Simulation summary

When K2(N3)I (P4/mbm) is calculated with r2SCAN shifted to the HSE06 gap, the ordinary refractive index at 589 nm is 1.88 and the index of refraction for c-polarized light (589 nm) is 1.65. We ran r2SCAN+rVV10 on Re2Sb4O13 (#2) and found that its V/N is 15.6 Å3/atom. Experiment gives it a volume of 15.76 Å³/atom (295 K, diffraction). We ran r2SCAN on CaSc2O4 (Pnma) (at 300 K) and found that its frequency at 50% cumulative lattice thermal conductivity for 100 nm grains is 131 cm⁻¹ and its frequency at 90% cumulative lattice thermal conductivity for 100 nm grains is 299 cm⁻¹. We ran r2SCAN+rVV10 on germanium-tellurium-sulfur glass (38 at.% Ge, 30 at.% Te and 32 at.% S) (remark: a learned potential made the glass) and found that its material density is 4.321 g/cm^3, its Young modulus is 22.997 GPa, its average coordination number Z is 2.743, its bond length (mean) is 2.457 Å and its formation energy E_f is -0.103 eV per atom.